Computed values

isotropic Eliashberg theory in r²SCAN predicts that tetragonal SrZn2Al2 (I4/mmm) has a superconducting Tc within the isotropic approximation to Eliashberg theory of 0.0 K.
isotropic Eliashberg theory in PBEsol gives cubic BaCa (Pm-3m) a superconducting Tc within the isotropic approximation to Eliashberg theory of 0.1 K.
isotropic Eliashberg theory in PBEsol predicts that tetragonal AcC2 (I4/mmm) has a superconducting Tc within the isotropic approximation to Eliashberg theory of 0.7 K.
isotropic Eliashberg theory in PBEsol predicts that trigonal PdTeSe (P3m1) has a superconducting Tc within the isotropic approximation to Eliashberg theory of 0.8 K.
isotropic Eliashberg theory in PBEsol gives cubic Nb6ReRh (Pm-3) a superconducting Tc within the isotropic approximation to Eliashberg theory of 4.3 K.
isotropic Eliashberg theory in r²SCAN predicts that tetragonal CaPtSi3 (I4mm) has a superconducting Tc within the isotropic approximation to Eliashberg theory of 1.7 K. Measurements on CaPtSi3 (I4mm) find a superconducting temperature of 2.3 K (from the heat capacity's onset, on a polycrystal with impurity phases).
isotropic Eliashberg theory in PBEsol predicts that La2GaAl2Sn (Imm2) has a superconducting Tc within the isotropic approximation to Eliashberg theory of 0.4 K.
isotropic Eliashberg theory in PBEsol gives tetragonal HfTaNb4 (P4/mmm) a superconducting Tc within the isotropic approximation to Eliashberg theory of 17.9 K.